[PBEsol] omega-FeCu2Al7: superconducting Tc (mu* = 0.10) = 0.26 K, superconducting Tc (mu* = 0.16) = 0.00 K
[HSE06] LiSr17Cu18P18 (P3m1): formation energy per atom = -0.9 eV/atom
[r²SCAN] KNaO (P4/nmm): volume = 16 A^3/atom
[r²SCAN] Zn2TeO5 (C2/c): αe = 1.45, electron polaron binding energy Ep = 85 meV, effective mass of the electron polaron = 0.36 m_0, mean LO phonon frequency ωLO = 58 meV
[r²SCAN] PdInF6 (P-1): average frequency weighted by the Pd partial VDOS = 227 cm^-1, average frequency weighted by the In partial VDOS = 174 cm^-1, average frequency weighted by the F partial VDOS = 294 cm^-1
[r²SCAN] beta-Si3N4, complex formed by germanium at the silicon position and oxygen at the nitrogen position: E(+/−) - E_VBM = 2.29 eV
[r²SCAN] Cs3Sb2(NO3)3F6 (C2/c), (100) surface, ending in O over O and CsNF, from the bulk band edges: CBM depth below vacuum = 2.8 eV
[r²SCAN] KY(NH2)4 (C2/c) (remark: has imaginary modes; without LO-TO splitting): highest phonon wavenumber at q = 0 (without LO–TO splitting) = 3505 cm^-1
[r²SCAN with HSE06 band edges] Ti3AlC2–ZnO(10-10) interface (remark: this method failed its lab check): n-type SBH = -0.30 eV, p-type SBH = 2.80 eV
[TPSS] rutile WO2 (P42/mnm): D(E) averaged from about 0.4 eV below to about 0.4 eV above EF = 0.266 states/eV per atom
[PBEsol+DMFT] BaTi2AlO6 (Cm), uniaxial strain ∥ [001]: +1%: highest long-lived on-site d-electron moment in the paramagnetic (PM) phase = 0.985 Bohr magnetons, max. instantaneous d moment = 1.381 Bohr magnetons
[HSE06] alpha-Al2O3, ruthenium at the aluminum position (remark: further charges may be stable): luminescence band width at room temperature for capture of a hole by the defect with charge -1 = 0.76 eV
[r²SCAN with HSE06 band edges] olivine-type Mg2SnS4, antisite sulfur on the tin sublattice: E(2+/0) - E_VBM = 1.42 eV, E_CBM - E(2+/0) = 1.83 eV, acceptor ionization energy (0/−) = 1.96 eV, E_CBM - E(0/−) = 1.28 eV, E(−/2−) - E_VBM = 2.35 eV, E_CBM - E(−/2−) = 0.90 eV
[r²SCAN+rVV10] Sr2MnHfSe5 (Cmc21), at a temperature of 300 K: median group velocity vg of the heat carriers in the most thermally resistive direction = 1.1 km/s, κ-weighted median phonon lifetime for transport along the least conductive direction = 12 ps
[PBEsol] chalcopyrite CdSiAs2, nickel at the silicon position, 1 in every 10 substituted: energy of substitution = 1.4 eV
[r²SCAN] Gd3AlC (Pm-3m): Vzz at the Gd nucleus = -43.2 ×10²¹ V/m², EFG asymmetry parameter η at the Gd site = 0.00, size of the Gd NMR quadrupolar coupling CQ = 1327 MHz, highest nuclear quadrupole resonance frequency of gadolinium = 664 MHz, Vzz at the Al nucleus = -0.19 ×10²¹ V/m², EFG asymmetry parameter η at the Al site = 0.00
[r²SCAN] ThFeAsN (P4/nmm), (102) slab: γ_surf = 1.0 J m⁻²
[r²SCAN+U] AgNiCo2F8 (Cmmm): dNN(Co–F) = 1.98 Å, dNN(Ni–F) = 2.01 Å, dNN(Ag–F) = 2.10 Å
[r²SCAN] Ba2MgPt4Ga3 (P-4m2): mean Bader atomic volume of barium = 24.3 Å³, mean Bader atomic volume of magnesium = 6.6 Å³, mean Bader atomic volume of platinum = 27.8 Å³, mean Bader atomic volume of gallium = 15.6 Å³
[r²SCAN+rVV10 with HSE06 band edges] R-3m KLaTe2(10-14) on I-42d CuInS2(101): valence band step from CuInS2 to KLaTe2 = -0.296 eV, conduction band step from CuInS2 to KLaTe2 = 0.475 eV
[r²SCAN] SrMg9Pd3 (C2/m): Vzz at the Sr nucleus = 2.62 ×10²¹ V/m², EFG asymmetry parameter η at the Sr site = 0.12, size of the Sr NMR quadrupolar coupling CQ = 19.3 MHz, highest nuclear quadrupole resonance frequency of strontium = 3.22 MHz
[HSE06] CaMg5Bi4 (P-3m1): calculated E_gap = 0.5 eV
[r²SCAN+rVV10] YAgSnSe3 (P3m1): volume = 25 A^3/atom
[r²SCAN] HfTi2N2 (Immm), (103) slab, Ti termination above HfN2: outward displacement of the outermost Ti atoms relative to the slab centre = -0.14 Å
[r²SCAN+U and HSE06] KMn(CO3)F (P-6c2) (remark: signs depend on the cell's orientation): e22 coefficient = -0.15 C/m2
[r²SCAN+rVV10] Ga2SnSe4 (Cccm), 119Sn Mössbauer spectrum: δ(Sn) relative to CaSnO3 or SnO2 = 3.98 mm/s, quadrupolar splitting for Sn = -0.30 mm/s, Vzz at the Sn nucleus = 3.19 ×10²¹ V/m², EFG asymmetry parameter η at the Sn site = 0.90
[optB88-vdW] LiH (Fm-3m): volume = 8 A^3/atom [expt.: volume = 8.16 Å³/atom (diffraction)]
[r²SCAN] orthorhombic MgSiN2 (Pna21): clamped-ion dielectric permittivity ε(∞) = 4.07, lowest zone-center optical phonon frequency = 223 cm^-1, highest zone-centre vibrational frequency including the LO shift = 1038 cm^-1
[r²SCAN] RhRuF6 (R-3): antiferromagnetic ordering temperature = 3.4 K, mean-field transition temperature TMF = 4.6 K, Weiss temperature θW = 1.1 K, energy width of the spin-wave spectrum = 4.4 meV, largest spin-wave velocity = 1.0 km/s, velocity of the slowest spin waves = 0.81 km/s
[r²SCAN] Co4MnSe8 (F-43m): g(EF) = 0.17 per eV per atom
[PBEsol] NbW4Mo (P3m1): lowest ω_opt(Γ) (< 0 if imaginary) = 153.3 cm^-1, phonon-limited basal-plane resistivity at room temperature = 4.184 μΩ·cm, ρc (phonon-limited, 300 K) = 4.268 μΩ·cm, electron-phonon coupling constant λ = 0.231, conduction-electron mean free path at room temperature = 21.08 nm
[revTPSS] MgPtGa (P63/mmc): calculated E_gap = 0.0 eV